First-principles data

Compound  Symmetry  System  expt.  Functional  Remark  Result
Yb2Te2S2O13  P-1, no. 2  -  -  HSE06  -  calculated band gap 4.30 eV
C14H4Se12  P2_1, no. 4  -  -  rVV10  -  calculated band gap 0.86 eV
IrPtB  Fdd2  -  -  r2SCAN  -  field gradient Vzz (B) -0.68 ×10²¹ V/m²; field gradient's asymmetry (B) 0.84; quadrupole coupling size (B) 0.672 MHz; highest NQR line (B) 0.373 MHz
Sr2HfTiO6  Fm-3m  -  -  r²SCAN shifted to the HSE06 gap  -  onset of direct absorption at 10 per μm 4.75 eV; direct absorption at 589 nm 0.00 per μm; efficiency of an ideal solar cell 0.5 μm thick by direct absorption 0.0 %
Sc2AgGa3  P3m1  -  -  r2SCAN  -  colour CIELAB (L*) 79; colour CIELAB (a*) -2; colour CIELAB (b*) 4; colour CIELAB (C*) 5
CaRh5Sb2  Immm, no. 71  -  -  r2SCAN  -  interband ε2 (0.5 eV) 78; interband ε2 (0.75 eV) 42; interband ε2 (1 eV) 29; interband ε2 (1.25 eV) 33; interband ε2 (1.5 eV) 30; interband ε2 (2 eV) 23
cesium silver bismuth chloride  I4/mmm, no. 139  -  Cs2AgBiCl6 (Fm-3m): volume 31.43 Å³/atom (293 K, diffraction)  PET-MAD-S 1.6+D3(BJ) (machine-learned potential)  -  volume 31.0 Å³/atom
(10-10) Ca5P3H surface  P6_3/mcm, no. 193  outermost layer P, subsurface Ca, from the bulk band edges  -  HSE06  -  surface ionization energy 4.20 eV
Ni2CuZn  Cm, no. 8  -  -  r2SCAN  -  states at the Fermi level per eV per atom of its element (Ni 3d) 0.91; states at the Fermi level per eV per atom of its element (Cu 3d) 0.15; states at the Fermi level per eV per atom of its element (Zn 3d) 0.010
KNaTe  Pnma, no. 62  Na_K center, at the allowed chemical potentials that minimize its formation energy  -  r²SCAN+rVV10 with HSE06 band edges  -  formation energy with Fermi level at valence band top (charge +1) -0.05 eV; formation energy with Fermi level at valence band top (charge 0) 0.12 eV
K2CdVCl6  Fm-3m, no. 225  -  -  r²SCAN+U+rVV10 shifted to the HSE06 gap  -  onset of direct absorption at 10 per μm 5.85 eV; direct absorption at 589 nm 0.00 per μm; efficiency of an ideal solar cell 0.5 μm thick by direct absorption 0.1 %
Cs5BaBr6  C2/m, no. 12  -  -  r²SCAN+rVV10  -  field gradient Vzz (Ba) 0.75 ×10²¹ V/m²; field gradient's asymmetry (Ba) 0.27; quadrupole coupling size (Ba) 4.31 MHz; highest NQR line (Ba) 2.18 MHz
ordered CuSn0.5Ge0.5O3  Pmm2, no. 25  -  -  r²SCAN+D3(BJ)  -  volume 11.9 Å³/atom
La2PdCu  P21/m  -  -  r2SCAN  -  wavelength (dip in reflectance) 450 nm; reflectance (dip in reflectance) 38 %
AlGe2N3  Pca21  -  -  r2SCAN  -  calculated band gap 2.02 eV
Cs2UO2Se2  C2/m, no. 12  -  -  r²SCAN+rVV10 shifted to the HSE06 gap  -  calculated onset above band gap 0.07 eV; onset of direct absorption at 10 per μm 2.52 eV; direct absorption at 589 nm 0.00 per μm; efficiency of an ideal solar cell 0.5 μm thick by direct absorption 14.4 %
Ca2AlGe  Amm2, no. 38  -  -  r2SCAN  -  unscreened plasma energy of free electrons 2.57 eV; least unscreened plasma energy over polarisations 1.36 eV; lowest plasmon 12.43 eV; interband onset 0.39 eV; sunlight absorbed by an opaque piece 55 %; daylight through a 10 nm film 32 %
CH/BiClTe heterobilayer  -  -  -  r²SCAN+rVV10 with HSE06 band edges  this method failed a lab check: barrier for holes  hole barrier from the lower sheet into the upper -0.554 eV
TlCu(SO4)(OH)  P2_1/m, no. 11  -  -  r²SCAN+rVV10  -  bulk over shear modulus 2.99; longitudinal sound speed 3.40 km/s; transverse sound speed 1.64 km/s; mean sound speed 1.84 km/s; Debye temperature 236 K; minimum lattice thermal conductivity 0.69 W/(m K)
LaNi2GaSn  P4/nmm  -  -  r2SCAN  -  electrons per atom (filled shells, Ga 4s) 1.2; band centre from the Fermi level (filled shells, Ga 4s) -6.35 eV; electrons per atom (filled shells, Ga 4p) 2.2; band centre from the Fermi level (filled shells, Ga 4p) -2.74 eV; electrons per atom (filled shells, Sn 5s) 1.4; band centre from the Fermi level (filled shells, Sn 5s) -7.75 eV
Fm-3m Al(111) on R-3m Cs2O(0001)  -  -  -  r²SCAN+rVV10  this method failed a lab check: work of separation  work of separation 0.423 J/m²
Pnma YAlO3(100)/Pm-3m Sr3BiN(110) junction  -  -  -  r²SCAN+rVV10  -  work of separation 0.942 J/m²; shortest distance across 2.47 Å; interface dipole 0.921 eV
Fe6ZnGe  P4/mmm, no. 123  -  -  GAM  -  net moment 1.94 μB/atom
3C-aluminum nitride  -  -  AlN (F-43m): smallest direct gap 5.93 eV (film, spectroscopic ellipsometry)  sX-LDA  -  calculated smallest direct gap 5.161 eV
(100) PbCeV2O8 surface  I-4m2, no. 119  -  -  r²SCAN+U  -  adsorption energy of H on an anion -1.09 eV
VNiPd4  C2/m, no. 12  -  -  r2SCAN  -  resistivity times mean free path along worst axis 12.7 ×10⁻¹⁶ Ω m²; spin polarisation of current -25 %
Cmcm ZrSi(111)/R-3m RbSmSe2(10-14) junction  -  -  -  r²SCAN+rVV10  this method failed a lab check: work of separation  work of separation 0.955 J/m²
MnIrCoSn  F-43m, no. 216  -  -  MACE-MPA-0 (machine-learned potential)  -  lowest optical phonon at the zone centre (negative if imaginary) 149.8 cm⁻¹
m-zirconia  -  Si_Zr-Ca_Zr pair  -  r2SCAN  -  metastable transition level above valence band (-1/-2) 0.64 eV
scandium(III) selenide  Fddd, no. 70  NM calculation  -  r²SCAN+rVV10  -  energy of formation -1.98 eV/atom
Y2Ag15Zn2  R-3m  -  -  r2SCAN  -  plasma frequency 4.52 eV; rms Fermi velocity 5.64 ×10⁵ m/s; resistivity times mean free path 14.8 ×10⁻¹⁶ Ω m²; lowest plasma frequency 4.40 eV; highest plasma frequency 4.77 eV; resistivity times mean free path along best axis 13.7 ×10⁻¹⁶ Ω m²
Ti2In  P6_3/mmc, no. 194  neutral O_i center, 36-atom cell, chemical potentials of the pure elements  -  SevenNet-l3i5 (machine-learned potential)  doubtful: the cell, or its vacuum, may be too small for this result  defect formation energy -4.27 eV